Calculated properties

When potassium sodium niobium oxide (KNaNb$_2$O$_4$) (space group R$\bar{3}$m, #166) is calculated with r2SCAN+rVV10, the computed band gap is 1.75 eV.

When potassium strontium rhodium hydride (KSrRhH$_6$) (space group F$\bar{4}$3m, #216) is calculated with DD-r2SCANH with spin-orbit coupling, the computed band gap is 5.54 eV.

When Ag$_2$BrCl$_3$ (space group R$\bar{3}$m, #166) is calculated with HSE06, the computed band gap is 1.77 eV.

We ran r2SCAN+U on lithium iron molybdenum oxide (Li$_2$Fe$_4$MoO$_8$) (space group C2/m, #12) and found that its computed band gap is 0.72 eV.

When lithium strontium tin selenide (Li$_2$SrSnSe$_4$) (space group I$\bar{4}$2m, #121) is calculated with HSEsol, the computed band gap is 2.57 eV.

We ran PBE on sodium platinum silicide (NaPt$_2$Si$_2$) (space group P4/nmm, #129) (spin polarization neglected) and found that its computed band gap is 0.00 eV.

When wurtzite BeO (ε_[0001] = +3%, uniaxial) is calculated with HSE06@PBE, the computed band gap is 9.18 eV. When unstrained BeO (wurtzite, P63mc) is measured, the band gap is 10.6 eV.

We ran HSE06 on lithium yttrium selenide (LiYSe$_2$) (space group Cm, #8) and found that its computed band gap is 1.52 eV.

We ran r2SCAN+D4 on HfAsI (space group P3m1, #156) and found that its computed band gap is 1.85 eV.

We ran HSE06 on Na$_2$CO$_3$ (space group C2/m, #12) and found that its computed band gap is 5.79 eV.

When rubidium potassium oxide (RbKO) (space group P4/nmm, #129) is calculated with r2SCAN, the computed band gap is 2.47 eV.

We ran PBE on InAlPAs (space group P3m1) and found that its computed band gap is 1.26 eV.